Sb2 Se1 Te2 [R3m]; HSE06+D3; magnetic moment 0.00 μB/atom
CsAlTe2 [I-42d]; HSEsol; theoretical least direct gap 3.03 eV; theoretical band gap with spin-orbit coupling 2.87 eV; density 4.48 g/cm³; energy above competing phases 56 meV/atom
corundum-type indium sesquioxide [R-3c]; LDA; electron effective mass 0.13 m_e [experiment: In2O3 (cubic, Ia-3): electron mass = 0.3 m_e]
δ′-dititanium nitride, ε$_{biax}$ = +1.5% in the (001) plane; GFN1-xTB (tight binding); energy relative to the unstrained cell 3.472 meV/atom; mean in-plane stress, positive in tension 2.836 GPa
rock-salt lanthanum monoselenide [Fm-3m]; PBEsol; volume 27.3 Å³/atom [experiment: volume = 27.65 Å³/atom (diffraction)]
Mn2Co2N [P4/mmm], transition: Curie; r²SCAN disordered spins; mean-field Curie temperature from disordered spins 1242 K
RhIrO4 [Cmmm], at 16 GPa; PBEsol; lowest optical phonon at the zone centre (negative if imaginary) 114.8 cm⁻¹
Br3 Cs1 Pd1 [Fmmm]; r²SCAN+rVV10; volume 40.4 Å³/atom
Be3 Pt1 [Pm-3n]; PBE; density 9.05 g/cm³; energy above competing phases 143 meV/atom; cohesive energy 4.57 eV/atom; states at Fermi level 0.39 per eV per atom
CsVBr3 [P63/mmc]; r²SCAN+U+rVV10; holes' least distance to the next band, among the states near their edge 0.00 eV; hole mass in the lightest direction 5.22 mₑ; hole mass in the heaviest direction 10.79 mₑ; holes' distance to the next band at their edge 0.11 eV
cesium hexafluorostannate (Cs$_{2}$SnF$_{6}$) [P-3m1]; r²SCAN; shear modulus 12 GPa; Young's modulus 31 GPa
Hf2 K1 O6 Sm1 [Pmn2$_{1}$]; r²SCAN, of the electrons alone, at long wavelengths; refractive index 2.054; birefringence 0.023
fergusonite YNbO4 [C2/c]; HSE06; static dielectric constant 19.8
HfSiC2 [P3m1], +2% uniaxial strain along [1-100]; PET-OMat-S (machine-learned potential); energy relative to the unstrained cell 2.831 meV/atom; uniaxial stress, positive in tension 3.494 GPa
Au5 La1 O8 [I-4]; r²SCAN; bulk modulus 117 GPa
Co2 P2 Rb1 [I4/mmm]; r²SCAN; phonon-limited resistivity at 300 K along the best direction 12.49 μΩ cm; ratio of the highest to the lowest resistivity by direction 19.64; phonon-limited resistivity at 77 K by Ziman's formula in r2SCAN 1.87 μΩ cm; rise of the phonon-limited resistivity with temperature at 300 K in r2SCAN 0.401 % per K; Drude lifetime of the electrons at 300 K in r2SCAN 25.4 fs; plasma energy in r2SCAN 3.25 eV